TlBi in Pm-3m, cubic was studied in r2SCAN, where its calculated density equals 11.13 g/cm^3, its energy above the convex hull of competing phases equals 145 meV atom⁻¹, its cohesion energy equals 2.06 eV per atom and its total density of states (TDOS) at E$_F$ equals 0.58 per eV per atom.
Within r2SCAN+rVV10, Sr5Ag6Te2 in R-3m is found to have a net magnetization of 0.00 μB per atom.
Within r2SCAN+rVV10, alpha-TiBr$_3$ is found to have a calculated density of 4.26 g/cm^3 and a cohesion energy of 3.78 eV per atom. When it is measured, the density is 4.24 g/cm³ (rhombohedral, X-ray diffraction). When TiBr3 (phase not stated) is measured, the cohesive energy is 3.41 eV per atom (heats of formation).
Within r2SCAN, ThAuGe in P-6m2, hexagonal is found to have a calculated density of 12.12 g/cm^3, an energy above the convex hull of competing phases of 14 meV atom⁻¹ and a total density of states (TDOS) at E$_F$ of 0.73 per eV per atom.
BeF2 in P63mc was studied in r2SCAN+rVV10, where its average volume per atom equals 15.0 Å³/atom. In the lab, BeF2 (P6222) shows a volume of 12.43 Å³/atom (diffraction).
Within r2SCAN, Pt$_4$Zn$_5$Ge$_3$ in P-43m, cubic is found to have an average volume per atom of 17.2 Å³/atom.
Within WC, HfZr$_2$NbN$_4$ in P-6m2, hexagonal is found to have a DOS within ~0.2 eV of E$_F$ of 0.361 states/eV per atom.
LaReB4 in Cmmm was studied in r2SCAN, where its bulk elastic modulus equals 204 GPa.